Calculated properties

crystal & space group & case & functional & remark & result & observed \\
\hline
Ag2CdSnTe3S(11-1) surface & Cm & outermost layer Te, subsurface Sn, from the bulk band edges & r²SCAN+rVV10 & - & surface electron affinity 4.85 eV & - \\
Bi2SeS2 & R-3m & - & r²SCAN+rVV10 & - & conduction-band effective mass 0.23 m₀ & - \\
SnBF4 & P2_1/c & - & r²SCAN & - & mean atoms-in-molecules (AIM) charge on Sn 0.92 e; mean atoms-in-molecules (AIM) charge on B 2.52 e; mean atoms-in-molecules (AIM) charge on F -0.86 e & - \\
Hf2Zn(102) surface & I4/mmm & - & r²SCAN & - & E_vac − EF 4.12 eV & - \\
V2CoIr2CuAl2 & P-4m2 & - & r²SCAN & - & partial DOS of V 3d states at EF per eV and V atom 0.68; partial DOS of Co 3d states at EF per eV and Co atom 0.21; partial DOS of Ir 5d states at EF per eV and Ir atom 0.11; partial DOS of Cu 3d states at EF per eV and Cu atom 0.14; partial DOS of Al 3p states at EF per eV and Al atom 0.089 & - \\
CaZn3O4 & Cm & - & r²SCAN shifted to the HSE06 gap & - & refractive index n at 12° from [100] (λ = 589 nm) 1.95; index of refraction at 589 nm for light polarized 40° from the c-axis 1.97; refractive index for 589 nm light polarised parallel to the b-axis 1.98 & - \\
CaAcMg2 & Fm-3m & - & r²SCAN & - & unscreened free-electron (Drude) plasma energy 3.79 eV; energy of the lowest plasmon mode 6.56 eV; plasmonic figure of merit −ε′/ε″ at 633 nm 0.30; solar absorptance of an opaque sample 40 %; T_vis of a 10 nm film 29 %; average interband ε₂ between 800 and 2500 nm 27 & - \\
MoSeS/PtS2 vdW heterojunction & - & - & r²SCAN+rVV10 with HSE06 band edges & - & conduction-band edge of MoSeS above that of PtS2 -0.0894 eV & - \\
TiCl4 & P2_1/c & - & r²SCAN+rVV10 & - & slope of Eg versus pressure -126 meV/GPa; theoretical volumetric deformation potential of the energy gap 1.03 eV; theoretical direct-gap volume deformation potential aV 0.86 eV; bulk modulus 8.2 GPa & - \\
LaMoO3 & Pnma & temperature: 300 & HSE06 & without scattering by spins & maximum directional lattice thermal conductivity κ_lat at T = 300 K (BTE with HSE06 force constants) 5.65 W/m·K; κL,avg (300 K, isotopically pure, BTE, HSE06) 5.39 W/m·K; BTE-calculated a-axis lattice thermal conductivity κL at T = 300 K at the HSE06 level 5.65 W/m·K; BTE-calculated LTC along the b axis at 300 K using HSE06 5.43 W/m·K; c-axis lattice thermal conductivity at 300 K from the Boltzmann transport equation with HSE06 4.93 W/m·K & - \\
CuSb(PO4)2 & P2_1/m & - & r²SCAN & - & elastic modulus c11 76.2 GPa; elastic modulus c12 27.0 GPa; elastic modulus c13 0.9 GPa; elastic modulus c22 150 GPa; elastic modulus c23 19.4 GPa; elastic modulus c33 81.0 GPa & - \\
In8P2SnAs5 & P2 & close pair & PET-OMat-S+D3(BJ) (machine-learned potential) & - & pair binding energy (negative = bound) -0.376 eV & - \\
PtIn2(110) on a GeF2(011) substrate & - & - & r²SCAN+rVV10 with HSE06 band edges & this method failed a lab check: a barrier's change between two metals on one substrate & φBn 2.18 eV; φBp 2.96 eV & - \\
ScNbZr6 & P-6m2 & - & PET-OMat-S (machine-learned potential) & - & atomic volume 22.7 A^3/atom & - \\
Ga3AlP2As2 & Cm & - & HSE06 & - & maximum zone-centre phonon frequency ω_max of the modelled cell 434.9 1/cm & - \\
Mg16CrAl12 & R3m & - & r²SCAN & - & mean atoms-in-molecules (AIM) charge on Mg 1.39 e; mean atoms-in-molecules (AIM) charge on Cr -0.21 e; mean atoms-in-molecules (AIM) charge on Al -1.83 e & - \\
Ba3AlSe4Cl & Pnma & - & HSE06 & - & theoretical smallest valence-to-conduction band separation at the same k-point 3.91 eV; theoretical E_gap with SO coupling 3.77 eV & - \\
CoB(210)/Cu(100) interface & - & - & r²SCAN+rVV10 & - & W_sep 3.44 J/m2; minimum interfacial distance 2.01 Å; work function of CoB minus that of Cu 0.822 eV & - \\
LiAgAl2S4 & I-42m & neutral Al antisite on the Ag site (AlAg), 40-atom cell, from the pure elements & LAK & doubtful: it includes the strain energy of another functional's geometry & formation energy E_f 2.65 eV & - \\
UCo4B4 & P4_2/nmc & - & r²SCAN & - & magnetization M 0.17 Bohr magnetons per atom & - \\
Ba4BiOTe & Cmcm & - & r²SCAN+rVV10 & - & theoretical band gap 0.00 eV & - \\
LiPd2S3 & R-3m & - & r²SCAN+rVV10 & - & ΔE_hull 122 meV atom⁻¹; cohesion energy 3.87 eV/atom; ρ_calc 4.68 g/cm³ & - \\
sinoite (Si2N2O) & - & - & TASK & - & conduction-band effective mass 0.47 m₀ & - \\
Kr & P6_3/mmc & - & HSE06+D3 & - & theoretical minimum direct band gap 8.648 eV; orientationally averaged effective hole mass (harmonic average) 3.017 m₀ & Kr (Fm-3m): optical gap 10.17 eV (n=1 exciton in vacuum-ultraviolet absorption) \\
EuIr2P2 & P3_221 & - & r²SCAN & - & root-mean-square displacement of Eu along one axis at 0 K 0.036 Å; root-mean-square displacement of Ir along one axis at 0 K 0.029 Å; root-mean-square displacement of P along one axis at 0 K 0.043 Å & - \\
CrPt7 & Fm-3m & - & r²SCAN & - & atomic volume 15.1 A^3/atom & - \\
Y2ScIn3Se6 & C2/m & - & r²SCAN+rVV10 & - & averaged Y self-IFC 120 N/m; averaged Sc self-IFC 101 N/m; averaged In self-IFC 21 N/m; averaged Se self-IFC 80 N/m & - \\
MgTi2O4 & P1 & - & r²SCAN+U & - & theoretical band gap 0.63 eV & - \\
BaIn(BF4)F2 & P1 & - & r²SCAN & - & effective hole mass for density of states calculations 6.9 m₀; effective density of states at the valence band edge at 300 K 4.5e+20 cm^-3; energy spacing of the two uppermost valence bands 2.99 eV & - \\
AlRhO2 & P63/mmc & - & r²SCAN & - & principal EFG component Vzz at the O site 5.25 ×10²¹ V/m²; EFG asymmetry parameter η at the O site 0.00; magnitude of the O quadrupole coupling constant 3.25 MHz; highest-frequency O NQR line 0.974 MHz & - \\
ZnCdSbN3 & Cm & - & r²SCAN & - & onset energy of strong light absorption (abs. coeff. 10/μm) 2.061 eV; spectral reflectance at 589 nm 21.86 %; 589 nm extinction coefficient 0.487; real part of the complex refractive index at 193 nm 2.256 & - \\
U2NiAgSn2 & P-6m2 & - & SOGGA11 & - & density of states within about 0.2 eV of the Fermi energy 1.627 states/eV per atom; maximum site-projected spin moment 0.000 μB & - \\